Calculated properties

At the LAK level, AsFe2 [P4/nmm] (remark: in its own antiferromagnetic order) shows a total magnetic moment per atom of 0.00 μB/atom.
At the r2SCAN level, CCaO3 [C222_1] shows a total magnetic moment per atom of 0.00 μB/atom.
According to PBEsol, EuNiGe3 [I4mm] has a total magnetic moment per atom of 1.34 μB/atom. Experimentally, it has a saturation moment per atom of 1.4 μB (BaNiSn3-type tetragonal, single crystal, in a saturating field, 1.8 K, single-crystal magnetisation).
According to r2SCAN+rVV10, Tl2Te5 [C2/m] has a total magnetic moment per atom of 0.00 μB/atom.
According to r2SCAN, CrN5Nb2Ti2 [R-3m] (R-3m order with 43% unlike pairs) has a total magnetic moment per atom of 0.26 μB/atom.
At the r2SCAN level, Co8N [Fm-3m] shows a total magnetic moment per atom of 1.49 μB/atom.
At the r2SCAN+rVV10 level, CsTlFe2O4 [P1] shows a total magnetic moment per atom of 0.00 μB/atom.
According to r2SCAN+rVV10, At6GdNa3 [C2] has a total magnetic moment per atom of 0.70 μB/atom.
At the r2SCAN level, AlCu2Se3 [Cc] shows a total magnetic moment per atom of 0.00 μB/atom.
According to r2SCAN+rVV10, S4SnTl2U [P2/m] has a total magnetic moment per atom of 0.00 μB/atom.
According to r2SCAN, C3Mn17Y2 [R3] has a total magnetic moment per atom of 0.09 μB/atom.
According to r2SCAN+rVV10, NaMo3Se3 [P63/m] has a total magnetic moment per atom of 0.00 μB/atom.